First-principles data

r²SCAN predicts that CuMnIn₄S₈ (R3m) (at 300 kelvin) has a frequency below which heat is carried in 100 nm grains (50%) of 47 cm-1 and a frequency below which heat is carried in 100 nm grains (90%) of 121 cm-1.

r²SCAN with HSE06 band edges gives a F-on-S substitution (FS) in chalcopyrite AgGaS₂ (defect formation energy minimized over growth conditions) a formation energy with Fermi level in mid gap of 1.13 eV.

r²SCAN+rVV10 gives Tb₅Te₆ (C2/m) (remark: 4f levels left out) a computed band gap of 0.0 eV.

HSE06 gives C₁₂H₂₂CoN₄O₆ (P-1) a computed band gap of 4.7 eV.

HSE06 gives p-type carriers in low-temperature La₂WO₆ (remark: The holes are so heavy that they may hop rather than move in bands, which the calculation assumes) a Seebeck coefficient at 600 K (doping 1e+18 per cm³) of 781 μV/K, a Seebeck coefficient at 600 K (doping 1e+19 per cm³) of 582 μV/K, a Seebeck coefficient at 600 K (doping 1e+20 per cm³) of 384 μV/K and a Seebeck coefficient at 600 K (doping 1e+21 per cm³) of 186 μV/K.

r²SCAN predicts that NaAlS2 (R3m) has a lattice constant a of 3.536 Å, a lattice constant c of 19.93 Å, a density of 2.634 g/cm³ and a mean distance to the nearest neighbour of 2.537 Å.

GGA-PBEsol gives Ti₈CN₇ (Fm-3m) a shear modulus of 206 GPa and a Young's modulus of 502 GPa.

r²SCAN gives ordered Ba₀.₅Ca₀.₅GaSi (P6₃/mmc) an interband ε2 (3 eV) of 12 and an interband ε2 (5 eV) of 7.0.

r²SCAN predicts that PdPt₈Al₂ (C2/m) has an interband ε2 (0.5 eV) of 128, an interband ε2 (0.75 eV) of 93, an interband ε2 (1 eV) of 67, an interband ε2 (1.25 eV) of 51, an interband ε2 (1.5 eV) of 34 and an interband ε2 (2 eV) of 22.

r²SCAN predicts that TiTaB₄ (Immm) has a colour CIELAB (L*) of 79, a colour CIELAB (a*) of 3, a colour CIELAB (b*) of 9 and a colour CIELAB (C*) of 10.

r²SCAN gives PbPtF₆ (R-3m) an electron density of states mass of 1.6 m_e, an effective density of conduction states at 300 K of 5.2e+19 per cm³, a distance to the next conduction band of 0.00 eV, a hole mass of 2.2 m_e, a hole density of states mass of 6.7 m_e and an effective density of valence states at 300 K of 4.3e+20 per cm³.

r²SCAN+rVV10 predicts that Sc2MoOs3 (P-3m1) has a net magnetic moment of 0.0 μB per atom.

r²SCAN predicts that KNa₂BN₂ (I4/mmm) has an electronic permittivity of 3.01, an ionic permittivity of 5.91, a refractive index of 1.74, a birefringence of 0.137, a reflectance below the gap of 0.072 and an electronic polarisability of 8.70 Å³ per formula unit.

r²SCAN predicts that NbRhP (Pnma) has an interband ε2 (3 eV) of 20 and an interband ε2 (5 eV) of 11.

r²SCAN with spin–orbit coupling predicts that Ba₂Ce₃O₈ (C2/m) has a valence spin splitting of 0.00 meV, a valence spin splitting coefficient α of 0.00 eV Å, a conduction spin splitting of 0.00 meV and a conduction spin splitting coefficient α of 0.00 eV Å.

r²SCANh gives ZrRhSb (P63/mmc) a density of 9.47 g/cm³ and an energy above competing phases of 403 meV/atom.

r²SCAN shifted to the HSE06 gap predicts that Ag₂PdP₂O₇ (C2/c) has a refractive index at 589 nm (along c) of 1.87, a refractive index at 589 nm (along b) of 1.91 and a refractive index at 589 nm (perpendicular to the bc plane) of 1.94.

GGA-PBEsol predicts that the neutral Sn vacancy (VSn) (site 1 of 2) in MgFeSn₂O₆ (R3) (40-site supercell, all Δμ = 0 relative to the elemental phases) has a formation energy of 1.5 eV.

r²SCAN+rVV10 with HSE06 band edges predicts that H at an interstitial site (Hᵢ) in CsCuS₄ (P2₁2₁2₁) has a zero phonon line (electron capture at charge 0) of 1.62 eV, a relaxation energy (electron capture at charge 0) of 0.25 eV, a mean phonon energy (electron capture at charge 0) of 30 meV, a lower bound on the Huang Rhys factor (electron capture at charge 0) of 8.3, a classical barrier to nonradiative capture (electron capture at charge 0) of 1.89 eV and an emission peak if radiative (electron capture at charge 0) of 1.37 eV.

HSE06 predicts that Nb₅Ag₃ (Cmm2) (cell parameters taken from W₅Ag₃) has a computed band gap of 0.0 eV.

Experimentally, AgCrSe2 (hexagonal delafossite-type, polar R3m) has a saturation moment per atom of 0.7 μB (single crystal, in a saturating field, pulsed-field magnetization). r²SCAN predicts that AgCrSe₂ (R-3m) has a net magnetic moment of 0.0 μB per atom.

HSE06 predicts that the Se vacancy (VSe) in MgBeSe₂ (I-42d) (remark: further charges may be stable) has a transition level above valence band (+2/+1) of 1.89 eV, a transition level below conduction band (+2/+1) of 1.76 eV, a transition level above valence band (+1/0) of 2.00 eV, a transition level below conduction band (+1/0) of 1.65 eV, a transition level above valence band (0/-2) of 3.65 eV and a transition level below conduction band (0/-2) of 0.00 eV.

PET-MAD-S 1.6 (machine-learned potential) predicts that PtRhB2 (I-4m2) has a lowest optical phonon at the zone centre (negative if imaginary) of 131.4 cm⁻¹.

LDA predicts that Ir2CuNi (Pmm2) (remark: doubtful: it includes the strain energy of another functional's geometry) has an energy of mixing from IrNi and IrCu in the Pmmn structure of 14.20 meV/atom.